## Sr2RhPdAl6 (R-3m, #166)
r2SCAN meta-GGA results
E_form: -0.6 eV/atom

## Mg0.875Ni0.125S (Fm-3m), random alloy
r2SCAN meta-GGA results
mean nearest-neighbor Mg–S bond distance: 2.59 Å
mean nearest-neighbor Ni–S bond distance: 2.51 Å

## Ba2ScGaO5 (Imma), at 600 K
r2SCAN meta-GGA results
frequency ω at which the normalized cumulative κL of 100 nm grains reaches 50%: 68 cm⁻¹
frequency ω at which the normalized cumulative κL of 100 nm grains reaches 90%: 395 cm⁻¹

## LaPtGe3 (I4mm, #107)
r2SCAN meta-GGA results
reflectance at 450 nm: 53 %
reflectance at 550 nm: 57 %
reflectance at 633 nm: 60 %
reflectance at 650 nm: 60 %

## Hf2Zr3C2N3 (Cm, #8), neutral N self-interstitial (N_i), 30-atom cell, from the pure elements
r2SCAN meta-GGA results
energy of formation: 2.2 eV

## TaPd8Au2 (C2/m, #12)
r2SCAN meta-GGA results
elastic constant C46: -3.5 GPa

## Co12Pt17 (I-43m, #217)
r2SCAN meta-GGA results
atomic volume: 14 Å³ per atom

## TaHfWMo (F-43m, #216)
MS2 results
calculated bandgap: 0.0 eV

## LaBiAl2O6 (R3, #146), +1% biaxial strain in the (0001) plane
r2SCAN meta-GGA results
static dielectric constant ε0: 58

## Ga2P3O9F3 (P6_3/m, #176), at 300 K
r2SCAN meta-GGA results
wavenumber below which vibrational modes carry 50% of the heat current: 48 cm⁻¹

## Cu2CdSnSe3S (Cm, #8), at 300 K
r2SCAN meta-GGA results
cubic anharmonic force as a percentage of the harmonic force at classical thermal displacements: 23
four-phonon share of heat-carrying phonon scattering in per cent: 18
percentage contribution of tunneling to thermal conductivity: 2

## CH3Cl3Sn (Pnma, #62), +1.2% shear strain between [001] and [010]
r2SCAN+D3(BJ) results
remark: doubtful
mh* (harmonic average over directions): 1.427 m₀

## Rb2SnH5F (I4mm, #107)
TASK results
photon energy at which the absorption coefficient reaches 10 μm⁻¹: 6.601 eV
spectral reflectance at 589 nm: 4.656 %
real part of the complex refractive index at 589 nm: 1.550
589 nm extinction coefficient: 0.000
real part of the complex refractive index at 193 nm: 1.949
193 nm extinction coefficient: 0.060

## LaNi2Rh5B2 (Cmmm, #65), double counting: fixed, bands: r2scan, kelvin: 600
r2SCAN+DMFT at 600 K with a fixed double counting results
magnetic-ion PDOS normalized to the total DOS at the poorer DMFT gap edge (0 when the gap is absent or determined by a wide band): 0.00 %

## LiAl(SeO4)2 (C2/m)
r2SCAN shifted to the HSE06 gap results
photon energy hν at the 1 per micron onset of direct absorption: 5.80 eV
calculated energy difference ΔE (absorption onset minus band gap): 0.58 eV
photon energy hν at the 10 per micron onset of direct absorption: 6.58 eV
linear absorption coefficient (direct transitions, 589 nm): 0.00 per μm
maximum theoretical PV efficiency for a 0.5-micrometer-thick absorber (direct absorption only): 0.0 %

## InGaB2N4 (I-42m)
r2SCAN meta-GGA results
compression modulus: 243 GPa

## K2ZrAs2O6 (P-3m1, #164)
r2SCAN meta-GGA results
E(VB) − E(VB−1): 0.76 eV

## Hf2Zr2O (P4/mmm, #123)
GGA-PBEsol results
atomic volume: 18 Å³ per atom

## hexagonal Al4SiC4, antisite Si on the Al sublattice (Si_Al), site 2a at 0 0 0
HSE06 hybrid DFT results
remark: further charges may be stable
E(0/+) - E_VBM: 1.91 eV
E_CBM - E(0/+): 0.02 eV

## TiAl (Fd-3m, #227)
HSE06 hybrid DFT results
calculated bandgap: 0.0 eV
observed: TiAl (P4/mmm): band gap 0 eV (metallic, no gap)

## Rb4VSe4 (P4_2/nmc, #137)
r2SCAN+rVV10 results
m*_DOS (electrons): 9.4 m₀
NC (300 K): 7.2e+20 cm⁻³
energy of the next same-spin conduction band above the lowest conduction band: 0.00 eV
opposite-spin CB edge relative to the overall CB minimum: 0.81 eV
effective mass of a hole (m*h): 10 m₀
effective hole mass for density of states calculations: 5.0 m₀

## Cs2NaMnH6 (P-3m1, #164), (11-20)-oriented surface, 12.4 Å film
HSE06 hybrid DFT results
surface ionisation energy: 3.0 eV

## Rb2OsBr5Cl (I4mm, #107)
r2SCAN+rVV10 results
magnetization M: 0.0 Bohr magnetons per atom

## ZrTaSn2S8 (C2/m, #12)
PET-MAD-S 1.6 (machine-learned potential) results
remark: without LO-TO splitting
highest-frequency Γ mode without LO–TO splitting: 356 cm⁻¹

## In4AlP3Bi2 (I-4m2, #119)
MACE-MPA-0 (machine-learned potential) results
elastic constant C44: 27.28 GPa
νH: 0.335
aggregate compressional wave velocity VP: 3.872 km s⁻¹
transverse elastic wave velocity in the polycrystal: 1.930 km s⁻¹
Debye temperature from elastic constants: 207.4 K

## Ba6RhPd2Au (R3, #146)
r2SCAN meta-GGA results
magnetization M: 0.0 Bohr magnetons per atom

## Tl2CrPaS4 (P2/m, #10)
r2SCAN meta-GGA results
⟨q_Bader⟩(Tl): 0.56 e
⟨q_Bader⟩(Cr): 1.23 e
⟨q_Bader⟩(Pa): 2.21 e
⟨q_Bader⟩(S): -1.14 e

## Sm3(BO3)S3 (P-1)
r2SCAN meta-GGA results
D_calc: 5.79 g/cm^3
E_hull (compound itself excluded from the hull): -5 meV/atom

## Pd6SiBi2 (Immm, #71)
r2SCAN meta-GGA results
atomic volume: 19 Å³ per atom

## rhombohedral Pt2Te3 (0001) on top of orthorhombic NiSi (001)
r2SCAN+rVV10 results
interface separation energy: 0.94 J/m2
shortest interfacial contact distance: 2.55 Å
contact potential difference: 0.01 eV

## Ga2AlPAs2 (P3m1), +0.75% biaxial strain in the (0001) plane
OFR2 results
atomic volume: 22 Å³ per atom

## Ta3Ti2W3 (Immm, #71), -1.6% uniaxial strain along [001]
vdW-DF-cx results
calculated bandgap: 0.0 eV